CsCrBr3 [P63/mmc] | DFT-PBE | D_calc: 4.19 g cm⁻³ | ΔE vs. competing phases: 73 meV per atom | atomization energy per atom: 2.93 eV/atom
Ga2AsS2 [P-3m1] | r2SCAN+rVV10 | net spin moment: 0.00 μ_B/atom
Cs2GeBr6 [Fm-3m] | HSEsol | enthalpy of formation: -1.25 eV/atom
rhombohedral BiFeO3 | LAK | maximum local spin moment: 4.022 μB [experimental value: ordered moment = 3.9 μB (for Fe, give or take 0.2, including the spin that spreads onto neighbouring oxygen, at 5 K, by inelastic neutron scattering, on a single crystal)]
Zr2Cu6P5 (zirconium copper phosphide) [R-3m] | DFT-r2SCAN | volume: 15.0 A^3/atom
alpha-GeTe [R3m] | DFT-r2SCAN | volume: 27.9 A^3/atom [experimental value: GeTe (Fm-3m): volume = 27.27 Å³/atom (diffraction)]
diaspore-type ScO(OH) | DFT-r2SCAN | ε∞ (r2SCAN): 3.67
D022 TiAl3 | DFT-r2SCAN | 300 K resistivity of 8-nm-wide square nanowires calculated with the r²SCAN functional: 26.9 micro-ohm cm | charge-carrier thermal conductivity κe (300 K): 76 W m⁻¹ K⁻¹
rock-salt SrS [Fm-3m], +3.6% uniaxial strain along [111] | DFT (LDA) | calculated energy band gap: 2.14 eV [experimental value: unstrained SrS (Fm-3m): band gap = 4.1 eV (298 K)]
CeFeSi2 (cerium iron silicide) [Cmcm] | DFT-PBE | volume: 16.9 A^3/atom
crystal of GaAs grown at anion share 0.5 and a temperature of 900 °C, with beryllium doping of 10^16.8 per cm³ | VASP (PBEsol) | log₁₀ of the hole density in cm⁻³: 16.86 | log10 of the compensating charge concentration in cm⁻³: 14 | supersaturation Δμ: -1.51 eV
K4Ta3NbO12 (potassium tantalum niobium oxide) [Im-3m] | DFT-r2SCAN | D_calc: 6.42 g cm⁻³ | ΔE vs. competing phases: 3 meV per atom | atomization energy per atom: 6.28 eV/atom
LiBH4 [Cc] | BSE on r2SCAN | Li K-edge XLD: 16.140 Mb | BSE core-exciton binding energy of the first Li K-edge peak: 2.1 eV
Ca2VN3 (calcium vanadium nitride) [Cmc21] | DFT-PBE | D_calc: 3.14 g cm⁻³ | atomization energy per atom: 5.32 eV/atom
rock-salt NbC | MACE-MPA-0 (machine-learned potential) | volume: 11.4 A^3/atom [experimental value: volume = 11.16 Å³/atom (diffraction)]
RhReAs2Te2 [P21212] | r2SCAN+rVV10 | volume: 20.3 A^3/atom
half-Heusler MgCuBi [F-43m] | PET-OMAD-S (machine-learned potential) | isotropic shear modulus μ (Hill approximation): 30.03 GPa | modulus of elasticity (Hill average): 77.04 GPa | elastic constant C11: 93.12 GPa | elastic constant C12: 42.01 GPa | elastic constant C44: 33.46 GPa | Poisson's ratio (Hill): 0.282
KNpTe2 (potassium neptunium telluride) [R-3m] | DFT-PBE | site magnetic moment (max.): 3.88 μB | net magnetization: 0.31 T | magnitude of the spin polarization at the Fermi level: 100 % | energetic preference for ferromagnetism over the lowest-lying alternative ordering: 0.0 meV per magnetic atom
KPt2ScS6 (potassium platinum scandium sulfide) [C2/m] | DFT-r2SCAN | D_calc: 4.35 g cm⁻³ | atomization energy per atom: 4.45 eV/atom
HfTi2C3 (hafnium titanium carbide) [P-3m1] | SevenNet-0 (machine-learned potential) | B0: 253 GPa
half-Heusler ScPtSb | DFT-PBEsol (remark: without LO-TO splitting) | highest phonon wavenumber at q = 0 (without LO–TO splitting): 229 cm^-1
La2PdPtBi2 [I-42d] | DFT-HSE06 | enthalpy of formation: -1.23 eV/atom
LiIn2Ge (lithium indium germanide) [Fm-3m] | DFT-PBE | electronic DOS in a window of about ±0.2 eV centered on the Fermi energy: 0.530 states/eV per atom | Fermi-surface average of vF: 6.401 10⁵ m/s
MnSiB [Pnma] | DFT-r2SCAN | net spin moment: 0.00 μ_B/atom